DFT results

| Crystal | Symmetry | Case | Theory | Remark | Result | experiment |
|---|---|---|---|---|---|---|
| YPd₂GeSi(103) slab | No. 107 | outermost layer Pd, subsurface Si and, on the other side, outermost layer Pd, subsurface Ge | r2SCAN meta-GGA | - | surface energy γ̄ (mean of top and bottom surfaces) 1.22 J m⁻²; directionally averaged mean tensile surface stress f 1.2 N/m | - |
| HfNb₅C₄ (hafnium niobium carbide) | No. 12 | (112̄) facet | r2SCAN meta-GGA | - | E_vac − EF 3.8 eV | - |
| Ca6Zn5Ga | C2/m | - | WC | - | density of states N(E) averaged over approximately EF ± 0.4 eV 0.612 states/eV per atom | - |
| SmPd2Ga2 | I4/mmm | - | r2SCAN meta-GGA | - | electron-phonon interaction constant λel-ph 0.58; percentage of the electron-phonon coupling constant λ from the three lowest branches 46 %; superconducting transition temperature neglecting 4f magnetic moments 1.3 K; superconducting transition temperature from an anisotropic calculation without 4f moments 1.4 K; McMillan estimate of Tc with the 4f electrons treated as non-magnetic 1.6 K; superconducting transition temperature from the Allen–Dynes equation without 4f moments 1.6 K | - |
| BiAlAsO₆ | No. 163 | - | HSE06 + SOC | - | conductivity-to-relaxation-time ratio (undoped, a direction, 300 K) 86 ×10¹⁸ per Ω m s; conductivity-to-relaxation-time ratio (undoped, a direction, 600 K) 110 ×10¹⁸ per Ω m s; conductivity-to-relaxation-time ratio (undoped, a direction, 900 K) 120 ×10¹⁸ per Ω m s; c-axis electrical conductivity per relaxation time σ/τ of the undoped material at 300 K 190 ×10¹⁸ per Ω m s; c-axis electrical conductivity per relaxation time σ/τ of the undoped material at 600 K 220 ×10¹⁸ per Ω m s; c-axis electrical conductivity per relaxation time σ/τ of the undoped material at 900 K 240 ×10¹⁸ per Ω m s | - |
| Ba₆AuGa₂N (barium gold gallium nitride) | No. 14 | - | r2SCAN meta-GGA | - | DOS(EF) (with SOC) 0.40 per eV per atom | - |
| V₂Ga₅/InGaAs₂(001) metal-semiconductor junction | - | - | r²SCAN with HSE06 band edges | this method failed its lab check | electron Schottky barrier -0.03 eV; hole Schottky barrier 0.54 eV | - |
| BaB2Se4 | Cccm | interstitial H, in the growth that favours it most | r²SCAN+rVV10 with HSE06 band edges | - | defect formation energy of the +1 charge state for EF at the valence band edge 0.80 eV; defect formation energy of the 0 charge state for EF at the valence band edge 1.88 eV; defect formation energy of the -1 charge state for EF at the valence band edge 3.05 eV | - |
| Al₅P₃Se₃ | No. 25 | - | r2SCAN meta-GGA | - | maximum Pockels coefficient r_max 1.40 pm/V; maximum n³r 22.5 pm/V; maximum electro-optic figure of merit n³r/ε (ε along the field) 2.45 pm/V | - |
| Sn₃GeO₈ | No. 71 | XPS O 1s signal, reference: IrO2, in space group 136 | r2SCAN meta-GGA | - | electron binding energy with the valence band edge Ev taken as zero 528.73 eV; core-electron binding energy shift (ΔCEBE) -1.27 eV; initial-state core-level shift -2.98 eV; screening correction to the initial-state core-level shift 1.71 eV | - |
| Sr₂Pt₄SnGeSi₂ | No. 11 | 2:2 superlattice | PET-MAD-S 1.6 (machine-learned potential) | - | average volume per atom 20 A^3/atom | - |
| KGdCu₂F₈ (potassium gadolinium copper fluoride) | No. 97 | - | r²SCAN+U | - | Vzz at the F nucleus 8.99 ×10²¹ V/m²; η of the EFG at F 0.28 | - |
| W₇Tc₂Si (tungsten technetium silicide) | No. 123 | - | r2SCAN meta-GGA | - | mass per unit volume 16.54 g/cm3; energy above the lowest-energy combination of other phases 21 meV atom⁻¹; energy of cohesion 7.40 eV per atom; electronic density of states at the Fermi level N(EF) 0.40 per eV per atom | - |
| GaO | Immm | - | DFT (PBEsol) | - | formation energy per atom -1.6 eV per atom | - |
| Ca₆Cu₂Si₇ (calcium copper silicide) | No. 12 | - | r2SCAN meta-GGA | - | ρλ along the worst axis 210 ×10⁻¹⁶ Ω m² | - |
| Na₅Nb₈O₁₆ (sodium niobium oxide) | No. 164 | - | r2SCAN meta-GGA | - | mean surface energy of the equilibrium morphology 0.59 J m⁻²; percentage of total facet area from the dominant form in the equilibrium morphology 65 %; flatness of the crystal's equilibrium form 4.49; crystal elongation from the Wulff construction 1; Wadell sphericity of the Wulff polyhedron 0.65; nanoparticle formation energy (size 5 nm) -2.417 eV per atom | - |
| Nb₃Mo₁₃ intermetallic | No. 221 | - | r2SCAN meta-GGA | - | average volume per atom 16 A^3/atom | - |
| Cs₂LaTbS₄ (cesium lanthanum terbium sulfide) | No. 10 | - | r²SCAN+rVV10 | 4f levels left out | calculated bandgap energy 2.5 eV | - |
| La2TaN3O | Immm | (100) surface, 4.0 Å film | DFT-LDA | doubtful: it includes the strain energy of another functional's geometry | specific surface energy 1.1 J m⁻² | - |
| LiNbO3-type magnesium metasilicate | - | - | rMS-RPBEl | - | average volume per atom 9 A^3/atom | MgSiO3 (Pbca): volume 10.41 Å³/atom (diffraction) |
| SrMgCdBr₆ (strontium magnesium cadmium bromide) | No. 163 | - | r²SCAN+rVV10 | - | Vzz at the Sr nucleus -0.54 ×10²¹ V/m²; η of the EFG at Sr 0.00; Sr NQCC (absolute value) 3.99 MHz; highest-frequency Sr NQR line 0.665 MHz; Vzz at the Mg nucleus -0.021 ×10²¹ V/m²; η of the EFG at Mg 0.00 | - |
| Cu₂PdTe₆ (copper palladium telluride) | No. 162 | (112̄0) facet | r²SCAN+rVV10 | - | E_vac − EF 4.7 eV | - |
| Au₄In₃Sn₃Sb₂ (gold indium tin antimonide) | No. 160 | - | r2SCAN meta-GGA | - | density of states N(E) averaged over approximately EF ± 0.4 eV 0.409 states/eV per atom | - |
| Zr2TaPt | P4/mmm | - | r2SCAN meta-GGA | - | zirconium 4d density of states at the Fermi energy per eV per zirconium atom 0.68; tantalum 5d density of states at the Fermi energy per eV per tantalum atom 1.13; platinum 5d density of states at the Fermi energy per eV per platinum atom 0.19 | - |
| rock-salt gallium(III) phosphide | - | - | DFT (PBEsol) | - | single-crystal elastic constant C44 19.07 GPa; Hill-averaged Poisson ratio 0.355; longitudinal acoustic velocity (polycrystalline average) 5.318 km/s; transverse elastic wave velocity in the polycrystal 2.522 km/s; ΘD (elastic) 332.1 K | GaP (F-43m): longitudinal speed of sound 6.3 km/s, transverse speed of sound 3.75 km/s; GaP (zincblende, F-43m): Poisson's ratio 0.307, Debye temperature 468 K |
| Co₂FeGeO₆ | No. 146 | for T = 300 K | r²SCAN+U | - | κL,a 17 W/(m·K); lattice thermal conductivity κl in the b direction 17 W/(m·K); lattice thermal conductivity κl in the c direction 14 W/(m·K) | - |
| YLuInF₇ (yttrium lutetium indium fluoride) | No. 38 | - | r2SCAN meta-GGA | - | average volume per atom 17 A^3/atom | - |
| In₃CrO₆ (indium chromium oxide) | No. 148 | - | r²SCAN+U | - | average on-site force constant of In 262 N/m; average on-site force constant of Cr 365 N/m; average on-site force constant of O 200 N/m | - |
| Ag₃TaTe₄ (silver tantalum telluride) | No. 215 | temperature: 300, bands: hse06, carriers: holes, doping: 19 | strained cells' stresses (r²SCAN+rVV10) | - | longitudinal elastic modulus (AMSET input) 36 GPa | - |
| Rb2MnFeC6N6 | Fm-3m | - | DFT-LDA | - | largest single-site spin moment (m_max) 4.724 μB | - |
| Ba₂Sr₆RhPt intermetallic | No. 225 | - | r2SCAN meta-GGA | - | shortest Sr–Rh distance 3.02 angstrom; shortest Sr–Pt distance 3.06 angstrom; shortest Ba–Sr distance 4.30 angstrom | - |
| C30H30Gd2N2O16 | P-1 | - | r²SCAN+rVV10 | - | formation energy per atom -0.7 eV per atom | - |